DFT results

* ZnGeN2 (zinc germanium nitride) (R-3m), -2.4% biaxial strain in the (0001) plane: DFT-PBE atomic volume 10 Å³/atom [experiment: unstrained ZnGeN2 (Pna21): volume 11.40 Å³/atom (diffraction)]
* RbNdS2 (rubidium neodymium sulfide) (R-3m): DFT-PBE (remark: 4f moments left out) total magnetic moment per atom 0.0 Bohr magnetons per atom
* Hf2CP (P-3m1): DFT (r2SCAN) orientation-averaged ρλ product 15.39 10⁻¹⁶ Ω m², (ρλ)_ab 14.12 10⁻¹⁶ Ω m², ρλ figure of merit for c-axis transport 18.77 10⁻¹⁶ Ω m², Poisson's ratio (Voigt–Reuss–Hill average) 0.296, aggregate compressional wave velocity V_P 5.214 km s⁻¹, transverse elastic wave velocity in the polycrystal 2.808 km s⁻¹
* rock-salt SrS (Fm-3m): DFT (LDA) formation energy -2.3 eV/atom [experiment: formation enthalpy -472.4 kJ/mol (298 K)]
* NaAsTe2 (Cc): hybrid DFT (HSE06) calculated energy band gap 1.0 eV
* V2OF3 (P21): r²SCAN+U calculated energy band gap 0.2 eV
* c-boron phosphide: DFT-PBEsol shear modulus (VRH average) 164.1 GPa, Young's modulus (Voigt–Reuss–Hill average) 372.1 GPa, C11 346.7 GPa, C12 80.93 GPa, C44 188.9 GPa [experiment: shear modulus 136 GPa, Young's modulus 362 GPa (polycrystal, nanoindentation), C11 315 GPa (cubic, single crystal, 298 K), C12 100 GPa (293 K), C44 190 GPa (single crystal, picosecond interferometry at room temperature)]
* Mn3HF5 (Pmn21): DFT (r2SCAN) formation energy -2.4 eV/atom